DFT results

1. AuMoTi2 [P4/mmm]: r2SCAN meta-GGA reflectivity (450 nm) 55 %, reflectivity (550 nm) 60 %, reflectivity (633 nm) 57 %, reflectivity (650 nm) 56 %
2. amorphous Hf2Si2O5N2, Ag on Si's site, mean over sites, Fermi level at the valence band's top, against fcc Ag and Si: r2SCAN meta-GGA (remark: the same calculation in HSE06 failed its lab check in oxides; a learned potential made the glass) defect formation energy E_f in the 0 charge state 7.79 eV, defect formation energy E_f in the -1 charge state 8.59 eV, defect formation energy E_f in the -2 charge state 10.01 eV, defect formation energy E_f in the -3 charge state 11.58 eV
3. crystalline Nb3TiN4 on an a-HfO2 substrate, interfacial oxygen 7 nm⁻²: r²SCAN with HSE06 band edges (remark: a learned potential made the glass; doubtful) p-type Schottky barrier height 2.483 eV
4. Ga2SrGe2O8 [P21/c], Ga_Sr, in the growth regime where the defect forms most readily: r²SCAN with HSE06 band edges formation energy (E_F = E_g/2) 3.00 eV
5. Ga4Pd4Ba [I4/m]: r2SCAN meta-GGA mean Bader charge on barium atoms 1.31 e, mean Bader charge on palladium atoms -0.66 e, mean Bader charge on gallium atoms 0.33 e
6. Pd3IrLa2Si4 [P-4m2]: r2SCAN meta-GGA imaginary part of the interband dielectric function at 0.5 eV 64, imaginary part of the interband dielectric function at 0.75 eV 50, imaginary part of the interband dielectric function at 1 eV 25, imaginary part of the interband dielectric function at 1.25 eV 20, imaginary part of the interband dielectric function at 1.5 eV 19, imaginary part of the interband dielectric function at 2 eV 14
7. Cu2Ta4O11 [C2/c]: r2SCAN meta-GGA highest polar longitudinal optical phonon frequency 896 cm⁻¹
8. SiB6 [Pm-3m]: HSEsol (remark: from a calculation that gave no moduli) elastic modulus C11 444 GPa, elastic modulus C12 21.9 GPa, elastic modulus C13 21.9 GPa, elastic modulus C33 444 GPa, elastic modulus C44 -12.3 GPa, elastic modulus C66 -12.3 GPa
9. ordered MgSi0.5Ge0.5As2 [I-4]: PET-OMat-S (machine-learned potential) lowest ω_opt(Γ) (< 0 if imaginary) 73.12 cm⁻¹
10. ScIrGa [P-62m]: r2SCAN meta-GGA real dielectric function ε_1(633 nm) -1.9, ε″(633 nm) 11
11. ZrAg2Fr2Se4 [C222]: r²SCAN+rVV10 shifted to the HSE06 gap static index of refraction (electronic only) 2.31, ε_∞ 5.34, 589 nm refractive index 2.47, zero-frequency electronic birefringence Δn(0) 0.058, Δn at 589 nm 0.068, V_d 10
12. MgCa2PAs [Cmc21], neutral V_As, 30 atoms/cell: r²SCANh calculated width of the largest electronic gap close to E_F 0.665 eV, calculated E_LUMO − E_HOMO 0.461 eV, net μ_spin per cell 1 μ_B, maximum site-projected spin moment 0.086 μ_B
13. SnGeS3 [P21/c]: rev-vdW-DF2 volume per atom 24.4 Å³/atom; vs measured: volume 24.47 Å³/atom (diffraction)
14. Cd4ZnSe5 [R3m], Se vacancy, site 3a at 0 0 0.45: r²SCAN+rVV10 with HSE06 band edges (remark: further charges may be stable) zero-phonon line energy E_ZPL for capture of an electron by the defect with charge +1 0.86 eV, E_rel (e⁻ capture at q = +1) 1.17 eV, mean phonon energy ħω for electron capture at q = +1 8 meV, lower-bound estimate of the Huang–Rhys parameter S for electron trapping in charge state +1 147.1, classical NMP barrier (e⁻ capture, initial charge state +1) 0.02 eV
15. FeO2 [P42/mnm]: r²SCAN+U shear modulus G 68 GPa, E 177 GPa
16. Ti3NaRb2F12 [P21/m]: r²SCAN+U principal EFG component V_zz at the Na site -0.92 ×10²¹ V/m², quadrupole asymmetry parameter for sodium 0.52, magnitude of the Na quadrupole coupling constant 2.32 MHz, highest-frequency Na NQR line 1.21 MHz
17. BiAlB2O6 [C2]: r²SCAN shifted to the HSE06 gap n (E ∥ b, λ = 589 nm) 1.70, n at 589 nm along the indicatrix axis 50° from the crystallographic c axis 1.71, real part of the refractive index at 589 nm with the electric field 34° off the a axis 1.81
18. Bi3ScO6 [P21/c]: DFT (PBEsol) lowest ω_opt(Γ) (< 0 if imaginary) 37.52 cm⁻¹
19. RhNiCdF6 [P-31c]: r²SCAN+U volume per atom 13.2 Å³/atom
20. La2MnZrS6 [P21/c], at 300 K: r2SCAN meta-GGA cubic force at classical thermal amplitudes (% of harmonic) 18, four-phonon scattering as a percentage of all scattering of heat-carrying phonons 9, percentage contribution of tunneling to thermal conductivity 18
21. AlPdCaSr [R3m]: r²SCAN+rVV10 orbital-resolved DOS at E_F for Sr 4d (eV⁻¹ per Sr atom) 0.65, orbital-resolved DOS at E_F for Ca 3d (eV⁻¹ per Ca atom) 0.46, orbital-resolved DOS at E_F for Pd 4d (eV⁻¹ per Pd atom) 0.19, orbital-resolved DOS at E_F for Al 3p (eV⁻¹ per Al atom) 0.99
22. ZrC (100) on ferroelectric orthorhombic ZrO2 (100): r²SCAN+rVV10 shortest interfacial contact distance 2.10 angstrom, interface dipole (ID) -1.28 eV
23. Ir4Mn [I4/m], (001)-oriented surface, d_slab = 7.6 Å: HSEsol (remark: not the ground state) workfunction 5.20 eV
24. Cu (100) on VN (100): r²SCAN+rVV10 work of separation 1.86 J/m2, shortest interfacial contact distance 2.07 angstrom, Φ(Cu) − Φ(VN) 0.896 eV
25. Ga3Pt12Nb [P4/mmm]: r2SCAN meta-GGA imaginary part of the interband dielectric function at 0.5 eV 24, imaginary part of the interband dielectric function at 0.75 eV 29, imaginary part of the interband dielectric function at 1 eV 32, imaginary part of the interband dielectric function at 1.25 eV 37, imaginary part of the interband dielectric function at 1.5 eV 32, imaginary part of the interband dielectric function at 2 eV 37
26. Ba2PbSi2O10S [Pnma]: r2SCAN meta-GGA silicon 3p occupation number per atom 0.9, centre of gravity of the occupied Si 3p states with respect to the top of the valence band -4.62 eV, sulfur 3p occupation number per atom 1.2, centre of gravity of the occupied S 3p states with respect to the top of the valence band -6.43 eV, oxygen 2p occupation number per atom 5.1, centre of gravity of the occupied O 2p states with respect to the top of the valence band -2.86 eV
27. MnSrKCl5 [C2/c]: r²SCAN+U+rVV10 NN Mn–Cl separation 2.37 angstrom, NN Sr–Cl separation 2.78 angstrom, NN K–Cl separation 3.03 angstrom
28. MgI2 [R-3m]: r²SCAN+rVV10 shifted to the HSE06 gap ordinary refractive index at 589 nm 2.12, real part of the refractive index for E ∥ c at 589 nm 2.08
29. InCoLa3 [P63/mmc]: r2SCAN meta-GGA reflectivity (450 nm) 56 %, reflectivity (550 nm) 53 %, reflectivity (633 nm) 57 %, reflectivity (650 nm) 58 %
30. CeCrBO5 [C2/c]: HSE06 hybrid DFT maximum absolute local magnetic moment on Cr (atomic-sphere integration) 2.30 μ_B
31. CdCu2SiSe2S2 [C2], S_Se, in the growth regime where the defect forms most readily: r²SCAN with HSE06 band edges formation energy (E_F = E_g/2) 0.06 eV
32. PdCu7 [Fm-3m]: r2SCAN meta-GGA reflectivity (450 nm) 60 %, reflectivity (550 nm) 67 %, reflectivity (633 nm) 71 %, reflectivity (650 nm) 71 %